Simulation summary

| formula | symmetry | case | theory | result | lab value |
|---|---|---|---|---|---|
| tetragonal GaRu2Y3 | P4/mmm | - | PBEsol+DMFT | electronic specific-heat coefficient γ 8.034 mJ/(mol K²) | - |
| hexagonal Ge2Pt6Si | P-62m | - | DFT (r2SCAN) | formation energy relative to the convex hull 73 meV atom⁻¹; cohesive energy of the solid 5.64 eV per atom; density of states at the Fermi level 0.21 per eV per atom; band value of the electronic specific heat coefficient 4.41 mJ/(mol K²); ρ_calc 16.4 g/cm³; E_form (SOC) -0.421 eV per atom | - |
| hexagonal CmCl3 | P63/m | - | DFT (r2SCAN) | vibrational entropy at 50 K 0.54 k_B per atom; vibrational entropy at 100 K 1.54 k_B per atom; vibrational entropy at 200 K 3.19 k_B per atom; vibrational entropy at 298 K 4.29 k_B per atom; vibrational entropy at 600 K 6.33 k_B per atom; vibrational entropy at 1000 K 7.85 k_B per atom | - |
| orthorhombic Ga4S7Sr | Pmn21 | - | DFT (r2SCAN) | vibrational entropy at 50 K 46 J/(mol K); vibrational entropy at 100 K 126 J/(mol K); vibrational entropy at 200 K 264 J/(mol K); vibrational entropy at 298 K 366 J/(mol K); vibrational entropy at 600 K 563 J/(mol K); vibrational entropy at 1000 K 713 J/(mol K) | - |
| tetragonal Rh3V5 | P-4m2 | double counting: fixed, bands: pbesol, kelvin: 600 | PBEsol+DMFT at 600 K with a fixed double counting | relative DMFT spectral weight of the magnetic ions at the poorer gap edge (taken as 0 for no gap or a gap set by a wide band) 0.00 %; electronic heat capacity coefficient by DMFT 38.4 mJ/(mol K²) | - |
| orthorhombic Al2GaIr | Cmcm | - | DFT (r2SCAN) | formation energy relative to the convex hull 117 meV atom⁻¹; cohesive energy of the solid 4.83 eV per atom; density of states at the Fermi level 0.30 per eV per atom; band value of the electronic specific heat coefficient 2.84 mJ/(mol K²); ρ_calc 8.15 g/cm³; E_form (SOC) -0.534 eV per atom | - |
| monoclinic Ni3Ta | P21/m | - | DFT (r2SCAN) | formation energy relative to the convex hull 0.0 meV atom⁻¹; cohesive energy of the solid 5.82 eV per atom; density of states at the Fermi level 0.43 per eV per atom; band value of the electronic specific heat coefficient 4.04 mJ/(mol K²); ρ_calc 12.36 g/cm³; E_form (SOC) -0.345 eV per atom | - |
| monoclinic GeNi5 | C2/m | biaxially strained by +1% in the (100) plane | PBEsol+DMFT | electronic specific-heat coefficient γ 33.294 mJ/(mol K²) | - |
| cubic AsPV6 | Pm-3 | double counting: fixed, bands: pbesol, kelvin: 600 | PBEsol+DMFT at 600 K with a fixed double counting | relative DMFT spectral weight of the magnetic ions at the poorer gap edge (taken as 0 for no gap or a gap set by a wide band) 0.00 %; electronic heat capacity coefficient by DMFT 11.2 mJ/(mol K²) | - |
| trigonal Ge2LaMgPd2 | P-3m1 | - | PBEsol+DMFT | electronic specific-heat coefficient γ 7.314 mJ/(mol K²) | - |
| trigonal Al3Pt2 | P-3m1 | - | DFT (r2SCAN) | formation energy relative to the convex hull 0.0 meV atom⁻¹; cohesive energy of the solid 5.51 eV per atom; density of states at the Fermi level 0.17 per eV per atom; band value of the electronic specific heat coefficient 1.95 mJ/(mol K²); ρ_calc 9.82 g/cm³; E_form (SOC) -1.064 eV per atom | formation enthalpy -475 kJ/mol, or -0.9846 eV/atom (quoted from the de Boer and Pretorius compilations); Al3Pt2 (phase not stated): density 9.862 g/cm³ (phase stable below 1794 K, X-ray) |
| LaHfNi | P4/nmm | - | PBEsol+DMFT | electronic specific-heat coefficient γ 5.646 mJ/(mol K²) | - |
| cubic AlIr2Mg3 | Fd-3m | - | DFT (r2SCAN) | formation energy relative to the convex hull 0.0 meV atom⁻¹; cohesive energy of the solid 4.43 eV per atom; density of states at the Fermi level 0.28 per eV per atom; band value of the electronic specific heat coefficient 3.90 mJ/(mol K²); ρ_calc 8.01 g/cm³; E_form (SOC) -0.580 eV per atom | - |
| orthorhombic dicobalt nitride (Co2N) | Pnnm | +5.4% [001]/[100] shear strain | PBEsol+DMFT | electronic specific-heat coefficient γ 13.242 mJ/(mol K²) | - |
| HfSiO4 | P21/m | - | DFT-PBEsol | softest optical mode frequency at q = 0 (negative if unstable) 80.87 1/cm; average linear thermal expansion coefficient at room temperature 7.338 ×10⁻⁶ K⁻¹; Grüneisen constant γ at room temperature 1.230; C_p at room temperature 101.52 J/(mol K); entropy at 298.15 K 93.06 J/(mol K) | HfSiO4 (phase not stated): linear thermal expansion coefficient 3.45 10⁻⁶/K (298 to 1573 K) |
| Heusler InMgPd2 | - | - | DFT (r2SCAN) | formation energy relative to the convex hull 0.0 meV atom⁻¹; cohesive energy of the solid 3.78 eV per atom; density of states at the Fermi level 0.35 per eV per atom; band value of the electronic specific heat coefficient 3.32 mJ/(mol K²); ρ_calc 8.81 g/cm³ | - |
| orthorhombic Mn6Ta5Ti | Cmmm | - | DFT (r2SCAN) | formation energy relative to the convex hull 0.0 meV atom⁻¹; cohesive energy of the solid 5.45 eV per atom; density of states at the Fermi level 0.40 per eV per atom; band value of the electronic specific heat coefficient 11.3 mJ/(mol K²); ρ_calc 12.74 g/cm³; E_form (SOC) -0.143 eV per atom | - |
| CaAgSn2 | Cmcm | - | DFT (r2SCAN) | formation energy relative to the convex hull 65 meV atom⁻¹; cohesive energy of the solid 3.23 eV per atom; density of states at the Fermi level 0.30 per eV per atom; band value of the electronic specific heat coefficient 2.80 mJ/(mol K²); ρ_calc 6.04 g/cm³; E_form (SOC) -0.360 eV per atom | - |
| TaNb2WC4 | R3m | R3m order with 20% unlike pairs | PBEsol+DMFT | electronic specific-heat coefficient γ 6.104 mJ/(mol K²) | - |
| hexagonal Al5Ba5In | P-6m2 | - | DFT (r2SCAN) | formation energy relative to the convex hull 0.0 meV atom⁻¹; cohesive energy of the solid 3.13 eV per atom; density of states at the Fermi level 0.53 per eV per atom; band value of the electronic specific heat coefficient 13.8 mJ/(mol K²); ρ_calc 4.28 g/cm³ | - |
| orthorhombic B3Cr3Pt | Cmcm | - | DFT (r2SCAN) | formation energy relative to the convex hull 122 meV atom⁻¹; cohesive energy of the solid 5.25 eV per atom; density of states at the Fermi level 0.32 per eV per atom; band value of the electronic specific heat coefficient 5.32 mJ/(mol K²); ρ_calc 8.90 g/cm³; E_form (SOC) -0.286 eV per atom | - |
| trigonal N2SY3 | P-3m1 | - | DFT (r2SCAN) | formation energy relative to the convex hull 0.0 meV atom⁻¹; cohesive energy of the solid 6.21 eV per atom; density of states at the Fermi level 0.18 per eV per atom; band value of the electronic specific heat coefficient 2.52 mJ/(mol K²); ρ_calc 5.42 g/cm³ | - |
| tetragonal CaMgYZn | P4mm | - | DFT (r2SCAN) | formation energy relative to the convex hull 41 meV atom⁻¹; cohesive energy of the solid 2.55 eV per atom; density of states at the Fermi level 0.68 per eV per atom; band value of the electronic specific heat coefficient 6.44 mJ/(mol K²); ρ_calc 3.45 g/cm³ | - |
| trigonal Br6Na2U | P-3m1 | - | r2SCAN+U | C_V at 50 K 124.2 J/(mol K); C_V at 100 K 183.6 J/(mol K); C_V at 200 K 212.4 J/(mol K); C_V at 298 K 218.7 J/(mol K); C_V at 600 K 223.2 J/(mol K); C_V at 1000 K 224.1 J/(mol K) | - |